Computed values

Ag4Ca2Ba2AsP3 [Cm, monoclinic]; GAM; calculated band gap: 0.23 eV
Co3TaTi4 [P4/mmm, tetragonal], +1.6% uniaxial strain parallel to [110]; EAM (force field) (remark: doubtful); lowest optical phonon at the zone centre (negative if imaginary): 77.41 cm⁻¹
VNbTi2O8(100) [Imm2, orthorhombic], d_slab = 9.8 Å; r²SCAN (remark: doubtful); calculated band gap: 0.00 eV
PtCeSb [F-43m, cubic]; r2SCAN+rVV10; effective density of valence states at 300 K: 7e+20 per cm³; distance to the next valence band of its spin: 1.24 eV; distance to the valence top of the other spin: 0.38 eV
SrSeO3 [P2_1/c, monoclinic]; HSE06; calculated band gap: 5.89 eV
InAsO4 [Cmmm]; HSE06; mean electron mass: 0.22 m_e
Ir2P [Fm-3m, cubic]; r²SCAN; elastic constant (C11): 638 GPa; elastic constant (C12): 136 GPa; elastic constant (C44): 51.4 GPa
GaBa4Ge3 [Pmm2, orthorhombic]; r²SCAN; mean Bader charge (Ba): 1.14 e; mean Bader charge (Ga): -0.87 e; mean Bader charge (Ge): -1.23 e
LaBa2SbO6 [R-3, rhombohedral]; r²SCAN; highest mode slope: 7.2 cm-1/GPa; highest mode Gruneisen parameter: 1.28; least Gruneisen parameter of modes from 50 cm-1: 0.34; bulk modulus: 128 GPa
In5Y4 [P6_3/mcm, hexagonal]; r²SCAN; mean Bader charge (Y): 1.41 e; mean Bader charge (In): -1.13 e
W6VTaS12Se4 [Imm2, orthorhombic]; r2SCAN+D3(BJ); net moment: 0.08 μB/atom
GaInTe3 [Cmc2_1, orthorhombic], +1.5% uniaxial strain parallel to [100]; r2SCAN+rVV10; energy relative to the unstrained cell: 1.302 meV/atom; uniaxial stress, positive in tension: 0.850 GPa
SrNb2O3(PO4)2 [R-3m], holes; r2SCAN + spin-orbit coupling; Seebeck coefficient at 900 K (doping 1e+18 per cm³): 824 μV/K; Seebeck coefficient at 900 K (doping 1e+19 per cm³): 625 μV/K; Seebeck coefficient at 900 K (doping 1e+20 per cm³): 427 μV/K; Seebeck coefficient at 900 K (doping 1e+21 per cm³): 228 μV/K
PdKRbBr4 [Pmmm, orthorhombic], under 3 GPa pressure; r²SCAN; lowest optical phonon at the zone centre (negative if imaginary): 71.95 cm⁻¹
Mg2V2O7 [C2/c], at 300 K; r²SCAN; cubic forces at classical thermal displacements percent of harmonic: 15; four phonon percent of heat carrying phonons scattering: 26; tunnelling percent of conductivity: 17
Al8N7P [Cm, monoclinic]; HSE06; calculated widest gap near the Fermi level: 1.399 eV; calculated gap between filled and empty levels: 1.399 eV
RbCsH2S2 [Pm, monoclinic], under biaxial strain of +1.5% in the (100) plane; r²SCAN; lowest optical phonon at the zone centre (negative if imaginary): 30.80 cm⁻¹
Ca2MgC3O9 [P31c, trigonal], T/K = 300; r²SCAN; cubic forces at classical thermal displacements percent of harmonic: 13
Ga3Co7 [C2/m, monoclinic], interstitial oxygen (O_i); r²SCAN (remark: with a doubt in its output); binding energy of one added O atom: -0.15 eV
rhombohedral ZnIn2S4 [R3m]; HSE06+D3; calculated band gap: 1.24 eV; vs experiment: optical gap 2.99 eV (from a fit that assumes a direct allowed transition, at 91 K, by optical absorption, on a single crystal)
ZnSeO4 [I4_1/a, tetragonal], +1.5% uniaxial strain parallel to [100]; TM; onset of strong absorption (10 per μm): 3.985 eV; reflectance at 589 nm: 12.97 %; refractive index at 589 nm: 2.126; extinction coefficient at 589 nm: 0.000; refractive index at 193 nm: 2.146; extinction coefficient at 193 nm: 0.571
CrMoSiO6 [P42nm]; r2SCAN+U; largest spin moment within a sphere: 2.37 μB; mean spin splitting in the top 1 eV of filled states: 0.046 eV; mean spin splitting in the bottom 1 eV of empty states: 0.044 eV; best other order less best altermagnet: 9.5 meV per magnetic atom
TaBaO3 [P4/mmm, tetragonal]; LDA; density of states within about 0.4 eV of the Fermi level: 0.222 states/eV per atom
C8H24N6NiO4 [P-1, triclinic]; r2SCAN+rVV10; hole mass (at 12° from a): 2.3 m_e; hole mass (at 18° from the normal to the ac plane): 7.3 m_e; hole mass (at 6° from the normal to the ab plane): 29 m_e
Tc2CuO8 [P-1, triclinic]; r2SCAN+rVV10; bulk modulus: 25 GPa
LaY3PSbBi2 [Pm]; r²SCAN; density: 6.725 g/cm³; mean distance to the nearest neighbour: 3.030 Å; lattice constant a: 7.631 Å; lattice constant b: 4.375 Å; lattice constant c: 7.660 Å; β of the conventional cell: 109.5 °
Ru12La2P7 [P-6, hexagonal]; r²SCAN; interband ε2 (0.5 eV): 41; interband ε2 (0.75 eV): 38; interband ε2 (1 eV): 30; interband ε2 (1.25 eV): 35; interband ε2 (1.5 eV): 30; interband ε2 (2 eV): 23
InPdRhBa6 [P312, trigonal]; r²SCAN; field gradient Vzz (Pd): -1.19 ×10²¹ V/m²; field gradient's asymmetry (Pd): 0.00; quadrupole coupling size (Pd): 19.0 MHz; highest NQR line (Pd): 5.70 MHz; field gradient Vzz (In): 0.86 ×10²¹ V/m²; field gradient's asymmetry (In): 0.00
Sc2CuTlS4 [Cmcm, orthorhombic]; r²SCAN; hole mass (along b): 0.50 m_e; hole mass (along a): 0.51 m_e; hole mass (along c): 2.3 m_e
Al2Ga2GeO8 [C2/m, monoclinic]; r²SCAN (remark: without LO-TO splitting); top optical phonon: 845 cm-1
Ti2CuSb3 [P-4m2, tetragonal]; r²SCAN; lattice constant a: 3.784 Å; lattice constant c: 8.270 Å; density: 7.357 g/cm³; mean distance to the nearest neighbour: 2.780 Å; mean distance from Sb to its 5 nearest neighbours: 2.814 Å; vs experiment: a = 3.924, c = 8.645 Å (diffraction)
Fe2Sc2Si2C [C2/m, monoclinic]; r²SCAN; bulk modulus: 152 GPa